Calculated properties

Compound & Symmetry & Case & Functional & Remark & Result & experiment \\
\hline
Mg1 O8 P2 Sn1 Sr1 & P1̄ & - & r2SCAN & - & electron effective mass me* at 5° from a 0.88 mₑ; effective mass of electrons at an angle of 8° to the crystallographic b axis 9.2 mₑ; electron m* at 8° relative to the a–b plane normal 29 mₑ & - \\
I8 Na6 Pb1 & Fm3̄m & - & r2SCAN + spin-orbit coupling & - & r2SCAN gap with SOC 2.87 eV & - \\
Ba1 F7 Ta1 & Pa3̄ & point defect O_F, Wyckoff position 24d at (0.1, 0.13, 0.77) & r2SCAN with HSE06 band edges & - & PL FWHM (300 K, electron capture, initial charge 0) 0.90 eV & - \\
Ba2MgS2Cl2 & I4/mmm & - & DD-RSH-CAM & - & theoretical Eg (direct) 4.987 eV & - \\
Ba1 Nb1 O6 Sn1 Tl1 & F4̄3m & - & r2SCAN & - & density ρ 7.87 g/cc; cohesion energy 5.46 eV/atom & - \\
YWC2 & Pnma & Si substituting for C (next to 2 W), 1 in 16 & PBEsol & - & average DOS within approximately ±0.4 eV of the Fermi level 0.317 states/eV per atom & - \\
Al1 Ti7 & Fm3̄m & - & r2SCAN & - & V/N 17 Å³ per atom & - \\
TaW3Ru2 & Cmmm & - & LDA & doubtful: it includes the strain energy of another functional's geometry & E_f 0.1 eV/atom & - \\
cesium platinum iodide (Cs₂PtI₆) & Fm3̄m & biaxial ε∥ = -0.75%, (111) plane & PET-MAD-S 1.6 (machine-learned potential) & - & E_strained − E_unstrained 0.350 meV per atom; average in-plane stress (tensile positive) -0.179 GPa & - \\
Hf1 N6 Sc5 & C2/m & - & r2SCAN & - & Sc 3d projected DOS at the Fermi level (states/eV per Sc atom) 0.21; Hf 5d projected DOS at the Fermi level (states/eV per Hf atom) 0.20; N 2p projected DOS at the Fermi level (states/eV per N atom) 0.039 & - \\
Zr₂Se₀.₅S₀.₅ & Pnnm & chemically disordered alloy & r2SCAN & - & E_f -1.1 eV/atom & - \\
La4 Mn1 O1 Se6 & P6₃mc & at a temperature of 300 K & r2SCAN & - & lattice thermal conductivity (κl) along [100] 0.53 W/(m K); lattice contribution to the b-axis thermal conductivity 0.53 W/(m K); lattice thermal conductivity κl in the c direction 0.63 W/(m K) & - \\
largely disordered AlPb on amorphous ZrO₂, with 2 interfacial O atoms per nm² & - & - & r2SCAN with HSE06 band edges & a learned potential made the glass; doubtful & p-type barrier height 4.085 eV & - \\
Fe1 Sc2 & I4/mmm & (001)-oriented surface, Sc termination above Fe & r2SCAN & - & outward relaxation of surface Sc atoms relative to the slab center 0.02 angstrom & - \\
Zr2Ge & I4/mcm & - & LDA & - & V/N 19 Å³ per atom & - \\
Pt6 Th1 Y1 & P4/mmm & - & r2SCAN & - & interband ε2 at 0.5 eV 12; interband ε2 at 0.75 eV 6.5; interband ε2 at 1 eV 3.3; interband ε2 at 1.25 eV 3.1; interband ε2 at 1.5 eV 6.8; interband ε2 at 2 eV 27 & - \\
Li1 Ni4 O5 & I4/m & - & r2SCAN & - & net magnetization 0.0 Bohr magnetons per atom & - \\
In1 La2 Ni2 Pt5 & P4/mbm & - & r2SCAN & - & Fermi-level density of states g(EF) in the presence of SOC 0.73 per eV per atom & - \\
InGaN₂(100) (Pmc2₁) [wurtzite (11-20)] covered by Fe(100) (Im3̄m) & - & - & r2SCAN+rVV10 & - & shortest distance across the interface 1.92 angstrom; interface dipole potential -0.98 eV & - \\
Al1 Cs3 F8 Rb3 & R3̄m & - & r2SCAN & - & principal EFG component Vzz at the Cs site 10.7 ×10²¹ V/m²; EFG asymmetry parameter η at the Cs site 0.88; magnitude of e²qQ/h at the Cs site 0.886 MHz; highest Cs NQR frequency 0.174 MHz; principal EFG component Vzz at the Rb site 6.89 ×10²¹ V/m²; EFG asymmetry parameter η at the Rb site 0.06 & - \\
zinc disulfide (ZnS₂) & Pa3̄ & - & revPBE+D3 & - & theoretical min. direct gap 1.57 eV & - \\
bilayer strontium ruthenate (Sr₃Ru₂O₇) & Ccce & at a temperature of 300 K & r2SCAN & - & frequency below which phonons contribute 50% of κL 112 cm^-1; frequency below which phonons contribute 90% of κL 583 cm^-1 & - \\
C₅H₁₀Br₂O₂ & P2₁/c & - & r2SCAN+rVV10 & - & conduction-band density-of-states effective mass 3.5 mₑ; CB effective density of states at 300 K 1.7e+20 cm⁻³; splitting between the lowest and second-lowest conduction bands 0.00 eV; effective mass of a hole (m*h) 7.7 mₑ; hole density-of-states effective mass 9.1 mₑ; effective density of states in the valence band at 300 K 6.9e+20 cm⁻³ & - \\
Ga2 Mg1 Sr1 Zn2 & P3̄m1 & - & r2SCAN & - & density ρ 5.131 g/cc; mean NN distance 2.720 angstrom; cell parameter a 4.364 angstrom; lattice parameter c 7.498 angstrom; average Zn-site bond length (7 nearest neighbors) 2.752 angstrom & - \\
MgZn2S3 & P3m1 & - & PET-OMAD-S (machine-learned potential) & - & V/N 20 Å³ per atom & - \\
delta-tungsten mononitride & - & - & PET-OMAD-S (machine-learned potential) & - & V/N 10 Å³ per atom & volume 10.23 Å³/atom (diffraction) \\
Hf12In3Al & P4/mmm & - & r2SCAN & - & average partial charge on hafnium by Bader partitioning 0.40 e; average partial charge on indium by Bader partitioning -1.28 e; average partial charge on aluminum by Bader partitioning -0.92 e & - \\
Mg2 Pd3 Si1 & R3̄m & - & SevenNet-l3i5 (machine-learned potential) & - & frequency of the lowest Γ-point optical mode (negative values denote imaginary frequencies) -40.47 cm^-1 & - \\
V6RuIr5 & Cmmm & - & r2SCAN & - & DOS at the Fermi level 0.97 per eV per atom & - \\
Al4 Ca1 Rh1 & Pmma & - & r2SCAN & - & ε′(633 nm) 8.8; ε″(633 nm) 33 & - \\
copper metasilicate (CuSiO₃) & Pmma & u: 9.4, double counting: following, bands: r2scan, kelvin: 600 & r2SCAN+DMFT at 600 K with U = 9.4 eV & - & magnetic-ion contribution to the states at the poorer edge of the DMFT gap (0 if there is no gap or a wide band sets it) 51 % & - \\
ordered Mg₀.₁₂₅Cd₀.₈₇₅Te & F4̄3m & point defect Li_Mg, in the growth environment that most promotes this defect & r2SCAN+rVV10 with HSE06 band edges & - & formation energy (EF = Eg/2) 0.20 eV & - \\